CuPt-ordered InGaAs2 [R3m] by PET-OMAD-S (machine-learned potential) (remark: without LO-TO splitting) -> maximum zone-center phonon frequency (no LO-TO splitting) 240 cm-1
Rb2KCrO4 [C2/m] by r2SCAN+U (remark: the magnetic order is undecided) -> net spin moment 0.1 μB/atom
Ta3SBr7 [Cm, No. 8] by r2SCAN+D3 -> calculated band-gap energy 1.0 eV
Li4PdH4 [I4/mmm, No. 139] by phonons alone in r2SCAN, at 300 K -> mean free path of conduction electrons at 300 K with the r2SCAN meta-GGA 39.1 nm
Os2TiGa [Fm-3m, No. 225] by r2SCAN -> modulus of rigidity 123.5 GPa, Young modulus 321 GPa
(010) PtNiSi2 surface [Pmc21, No. 26], 17.4 Å film by LDA -> N(E) within ~0.2 eV of E_F 0.418 states/eV per atom
1T-HfSe2 [P-3m1], sheet, 2 layers by r2SCAN+rVV10 -> cleavage energy 0.3 J/m²
Li2SnTe2 [P-3m1, No. 164] by HSE06 -> calculated direct gap E_g^dir 1.63 eV
LaBe2N2 [I4/mcm, No. 140] by r2SCAN -> V/N 12 A^3/atom
rosiaite-type SrSb2O6 by PBE0@PBE -> calculated band-gap energy 5.5 eV [measured: band gap 5.0 eV (powder, optical)]
CuFeI3 [C2221] by r2SCAN+rVV10 -> modulus of rigidity 11 GPa, Young modulus 27 GPa
Ag2PtBr6 [R-3, No. 148] by HSE06 -> calculated band-gap energy 2.0 eV
Bi2GeO5 [Cmc21, No. 36] by r2SCAN -> formation energy from the elements -1.5 eV/atom
Tl2MnTcCl6 [C2/m, No. 12] by r2SCAN+rVV10 -> density 5.44 g/cm³, signed distance to the hull of all other phases (positive above) 191 meV/atom, crystal binding energy relative to isolated atoms 3.40 eV/atom
solid solution of 10% Ge in Si grown at 850 °C and containing 10^19.55 Be dopant atoms per cm³ by VASP (PBEsol) -> common logarithm of the number of holes per cubic centimeter 18.45, log₁₀ of the concentration of compensating charges in cm⁻³ 15.65, chemical-potential supersaturation 0.481 eV
RbK(NO3)2 [R3m, No. 160] by HSE06 -> calculated direct gap E_g^dir 5.16 eV